Task: estimate the DFT (LDA) result for hexagonal MoSSe (P$\bar{6}$m2) (biaxial ε$_∥$ = +0.75%, (0001) plane).
Answer: minimum optical phonon frequency ω$_{min}$ at the Γ point (imaginary modes negative) 31.85 cm⁻¹

Task: estimate the r2SCAN+rVV10 result for orthorhombic diyttrium tritelluride (Fddd).
Answer: calculated density 5.38 g/cm3, energy relative to competing phases -86 meV per atom and cohesive energy E$_c$ 4.92 eV/atom

Task: estimate the DFT-PBEsol result for hexagonal yttrium nickel copper silicide (Y$_4$NiCu$_3$Si$_4$) (P$\bar{6}$m2).
Answer: formation energy -0.75 eV/atom

Task: estimate the r2SCAN+U result for monoclinic Mn$_2$O$_3$(OH) (P2$_1$/m).
Answer: magnetic moment per atom 0.00 μB per atom

Task: estimate the DFT-r2SCAN result for monoclinic terbium orthoniobate (C2/c) (remark: 4f moments left out).
Answer: magnetic moment per atom 0.00 μB per atom

Q: What does DFT-r2SCAN give for monoclinic WB$_2$O$_6$ (C2)?
A: The calculated density is 4.53 g/cm3, the energy relative to competing phases is 45 meV per atom and the cohesive energy E$_c$ is 6.55 eV/atom.

Task: estimate the r2SCAN+U result for BaMn(CO3)2 (R-3m).
Answer: largest local moment 4.26 μB, saturation magnetization 0.00 T and energy by which FM order is favored over the best competing order -11 meV per magnetic atom

Task: estimate the DD-r2SCANH with spin-orbit coupling result for rhombohedral barium lanthanum arsenide (Ba$_3$LaAs$_3$) (R3c).
Answer: difference between the lowest direct and fundamental band gaps (E$_{dir}$ − E$_g$) in DD-r2SCANH 0.00 eV

Q: What does DFT-r2SCAN give for triclinic bismuth cobalt manganese oxide (Bi$_4$Co$_3$MnO$_{12}$) (P1)?
A: The calculated density is 8.92 g/cm3, the energy relative to competing phases is 77 meV per atom, the cohesive energy E$_c$ is 4.38 eV/atom and the DOS at the Fermi level is 0.26 per eV per atom.

Task: estimate the revPBE result for NaCl-type barium monosulfide (biaxial ε$_∥$ = -0.75%, (111) plane).
Answer: calculated direct gap E$_g$,dir 2.461 eV
Measurements on unstrained BaS (NaCl structure, Fm-3m) find a smallest direct gap of 3.94 eV (2 K, at X).

Task: estimate the DFT-PBEsol result for chalcopyrite copper gallium ditelluride.
Answer: reciprocal of the direction-averaged inverse hole effective mass 0.092 m₀, Hill-averaged shear modulus G$_H$ 26.59 GPa, aggregate Young's modulus Y (VRH) 68.88 GPa, elastic stiffness c11 79.32 GPa and elastic stiffness c12 45.02 GPa
Experimentally, it has a Young's modulus of 60.4 GPa (chalcopyrite, ultrasound). Experimentally, CuGaTe2 (I-42d) has a hole mass of 0.65 m_e (powder, doped, 300 K, density-of-states mass from measured Seebeck and Hall data).

Q: What does DFT-r2SCAN give for orthorhombic dilithium peroxide (Cmce) (remark: without LO-TO splitting)?
A: The maximum zone-center phonon frequency (no LO-TO splitting) is 916 cm⁻¹.
Measurements on Li2O2 (P63/mmc) find a highest zone-centre phonon of 790 cm⁻¹ (powder, Raman).

Task: estimate the DFT-r2SCAN result for tetragonal NiSi$_2$P$_3$ (I$\bar{4}$m2).
Answer: maximum phonon frequency ω$_{max}$ at the Gamma point (no NAC) 503 cm⁻¹, lowest optical phonon frequency 124 cm⁻¹ and root-mean-square vibrational frequency 327 cm⁻¹

Q: What does DFT-r2SCAN give for monoclinic CsAcGeSe$_4$ (P2$_1$)?
A: The formation energy is -1.45 eV/atom.

Q: What does DFT-PBEsol give for B3 beryllium telluride (under uniaxial strain of +1% in the [111] direction)?
A: The reciprocal of the direction-averaged inverse hole effective mass is 0.278 m₀, the Hill-averaged shear modulus G$_H$ is 40.98 GPa, the aggregate Young's modulus Y (VRH) is 99.97 GPa, the E$_{strain}$ is 0.717 meV per atom and the stress along the uniaxial loading direction (positive for tension) is 1.184 GPa.

Q: What does DFT-r2SCAN give for hexagonal Hf-Zr-Rh-In compound Hf$_3$Zr$_3$RhIn$_2$ (P$\bar{6}$2m)?
A: The volume is 21.7 Å3/atom.

Task: estimate the DFT-r2SCAN result for tetragonal Ni-Pt-In-Sn compound NiPtIn$_2$Sn$_2$ (P$\bar{4}$m2).
Answer: calculated density 9.56 g/cm3, energy relative to competing phases 9 meV per atom, cohesive energy E$_c$ 3.98 eV/atom and DOS at the Fermi level 0.36 per eV per atom

Task: estimate the r2SCAN+SOC result for B2 LuMg (Pm$\bar{3}$m).
Answer: density of states N(E) averaged over approximately E$_F$ ± 0.2 eV 0.944 states/eV per atom and average Fermi velocity 4.320 10⁵ m/s

Q: What does a learned potential, quasi-harmonic to first order, on a structure that the potential relaxed and DFT didn't give for tetragonal La-Ru-Pd-Ga compound LaRu$_6$Pd$_2$Ga$_8$ (I4/mmm)?
A: The direction-averaged linear CTE at room temperature (MLIP) is 10.9 ppm/K, the mean α$_L$ (ML potential, 300–1000 K) is 11.4 ppm/K, the average Grüneisen parameter at room temperature from a machine-learning potential is 2.09, the thermal pressure coefficient αK_T at room temperature (MLIP) is 5.36 MPa/K, the linear thermal expansion coefficient along the a axis at room temperature from a machine-learning potential is 8.1 ppm/K and the linear thermal expansion coefficient along the b axis at room temperature from a machine-learned potential is 8.1 ppm/K.

Q: What does DFT-PBE give for the (0 0 1) tetragonal Ca-Nb compound CaNb$_4$ surface (P4/nmm)?
A: The specific surface energy is 0.45 J m-2.

Task: estimate the DFT-r2SCAN result for LaRhSeO6 (P312).
Answer: formation energy -1.70 eV/atom

Task: estimate the DFT-HSE06 result for orthorhombic Ge(NH$_2$)$_2$ (Pbcn).
Answer: calculated direct gap E$_g$^dir 1.92 eV

Q: What does DFT-HSE06 give for elpasolite Rb$_2$KInF$_6$?
A: The magnetic moment per atom is 0.00 μB per atom.

Q: What does DFT-PBEsol give for tetragonal thorium silicide (Th$_3$Si$_2$) (P4/mbm)?
A: The volume is 24.7 Å3/atom.
As measured, it has a volume of 25.50 Å³/atom (diffraction).